Experimentally, HfSi (Pnma) has a formation enthalpy of -142 kJ/mol (298 K). When HfSi (P63/mmc) is calculated with GGA-PBEsol, the energy of formation is -0.13 eV per atom.
We ran r2SCAN+rVV10 on RbCd3Br7 (C2/m) and found that its distance to the next valence band is 0.04 eV.
We ran r²SCAN on Cu12Zr (I4/mmm, tetragonal) and found that its nearest neighbours (Cu–Cu) is 2.35 Å and its nearest neighbours (Zr–Cu) is 2.94 Å.
We ran r²SCAN on Os2ErSi2 (I4/mmm, tetragonal) and found that its plasma energy (a) is 4.5 eV and its plasma energy (c) is 5.5 eV.
When AuTi3N (Cmcm, orthorhombic) is calculated with r²SCAN, the mean Bader basin volume (Ti) is 10.7 Å³, the mean Bader basin volume (Au) is 26.6 Å³ and the mean Bader basin volume (N) is 11.8 Å³.
Experiment gives Ne (solid, Fm-3m) an exciton binding energy of 4.1 eV (Frenkel exciton, gap minus lowest exciton energy). We ran HSE06+BSE on Ne (P63/mmc) and found that its binding energy of the lowest direct exciton is 3.932 eV, its energy of the lowest bright exciton is 10.80 eV and its refractive index at 589 nm with excitons is 1.164.
We ran r²SCAN on ZnPuF6·3H2O (C2/c) and found that its sizes of spin moments (with spin-orbit coupling, Pu) is 3.40 μB and its net spin moment (with spin-orbit coupling) is 3.85 μB per formula unit.
We ran r²SCAN on In2Ag5 (Cccm, orthorhombic) and found that its calculated band gap is 0.00 eV.
When C14H12N2O10Pd (P-1, triclinic) is calculated with r2SCAN+rVV10, the mean Bader basin volume (N) is 11.6 Å³, the mean Bader basin volume (H) is 3.8 Å³, the mean Bader basin volume (Pd) is 19.8 Å³, the mean Bader basin volume (C) is 8.2 Å³ and the mean Bader basin volume (O) is 17.0 Å³.
We ran r2SCAN+SOC on hole carriers in Cu2AgPS4 (Pmn21, orthorhombic) and found that its Seebeck coefficient at 600 K (doping 1e+18 per cm³) is 597 μV/K, its Seebeck coefficient at 600 K (doping 1e+19 per cm³) is 400 μV/K, its Seebeck coefficient at 600 K (doping 1e+20 per cm³) is 221 μV/K and its Seebeck coefficient at 600 K (doping 1e+21 per cm³) is 116 μV/K.
We ran GGA-PBEsol on NiAgSb2 (P-3m1, trigonal) and found that its lowest optical phonon at the zone centre (negative if imaginary) is 93.36 cm⁻¹, its resistivity from phonons at 300 K (in the basal plane) is 8.747 μΩ cm, its resistivity from phonons at 300 K (along c) is 17.07 μΩ cm, its electron-phonon coupling constant λ is 0.295 and its electrons' mean free path at 300 K is 13.40 nm.
When Pd2YLaAs2 (P-3m1, trigonal) is calculated with r²SCAN, the plasma frequency is 1.58 eV, the rms Fermi velocity is 3.27 ×10⁵ m/s, the resistivity times mean free path is 76.6 ×10⁻¹⁶ Ω m², the lowest plasma frequency is 1.33 eV, the highest plasma frequency is 1.69 eV and the resistivity times mean free path along best axis is 72.1 ×10⁻¹⁶ Ω m².
We ran r²SCAN on a neutral Cu vacancy in CuPt7 (Fm-3m, cubic) (Cu-rich limit) and found that its unrelaxed formation energy is 0.98 eV and its change of net moment is 0.0 μB.
When ordered GaTe0.5Se0.5 (R3m, rhombohedral) (under biaxial strain of +3% in the (0001) plane) is calculated with HSE06+D3, the lattice constant a is 4.044 Å, the lattice constant c is 24.60 Å, the density is 4.948 g/cm³, the mean distance to the nearest neighbour is 2.527 Å, the shortest distance from Se to its first shell of neighbours is 2.551 Å and the longest distance from Se to its first shell of neighbours is 2.551 Å.
We ran r2SCAN+rVV10 on the SnHgCuAgTe4(101) surface (I-4, tetragonal) (terminated by a half layer of Te, with Hg beneath and, on the other side, terminated by a half layer of Te, with Ag, Te and Sn beneath) and found that its mean surface energy is 0.48 J/m² and its mean tensile surface stress averaged over directions is 0.6 N/m.
In the lab, TeO2 (alpha-TeO2 (paratellurite), P41212) shows a smallest direct gap of 3.79 eV (powder, diffuse reflectance spectroscopy). We ran HSE on TeO2 (P212121, orthorhombic) and found that its calculated least direct gap is 4.27 eV.
When face-centered cubic silver(111)/hexagonal chromium aluminum carbide (0001) is calculated with r2SCAN+rVV10, the work of separation is 3.45 J/m², the shortest distance across is 2.82 Å and the contact potential is -0.15 eV.
When Au3Pt9Zr9Y3Sb16 (R3m, rhombohedral) is calculated with r²SCAN, the net moment is 0.00 μB per atom.
In the lab, Hf2Si (I4/mcm) shows a density of 11.685 g/cm³ (X-ray). We ran r²SCAN on Hf2Si (I4/mcm, tetragonal) and found that its density is 11.50 g/cm³, its energy above competing phases is -75 meV/atom, its cohesive energy is 6.59 eV/atom and its states at Fermi level is 0.38 per eV per atom.
When hole carriers in Ag6SiO8Se (I41/amd, tetragonal) is calculated with r2SCAN+SOC (remark: The undoped crystal's own electrons and holes change the coefficient by 10 μV/K or more up to 10²⁰ per cm³ at 300 K, up to 10²⁰ at 600 K and up to 10²¹ at 900 K, and the second set's often at heavier doping and lower temperature too. Those values, of which some even have their sign reversed, hang on the gap, and on giving electrons and holes the same relaxation time. r2SCAN can close a real gap. HSE06 gives these bands a gap of 0.81 eV), the highest power factor over relaxation time (300 K) is 4.1 ×10¹⁰ W/(m K² s), the highest power factor over relaxation time (600 K) is 6.4 ×10¹⁰ W/(m K² s) and the highest power factor over relaxation time (900 K) is 4.7 ×10¹⁰ W/(m K² s).
When the Sc8Te(10-10) surface (P-62m, hexagonal) (7.2 Å thick) is calculated with vdW-DF2 (remark: doubtful: it includes the strain energy of another functional's geometry), the surface energy is 1.25 J/m².
When MgH2Se2O6 (P21/c, monoclinic) is calculated with r²SCAN (remark: without LO-TO splitting), the top optical phonon is 2948 cm⁻¹.
When Au5Ag2Pd5 (C2/m, monoclinic) is calculated with r²SCAN, the resistivity times mean free path along worst axis is 13.6 ×10⁻¹⁶ Ω m².
We ran r2SCAN+U on Fr2CuCr4O14·2H2O (P-1, triclinic) and found that its volume is 15.1 Å³ per atom.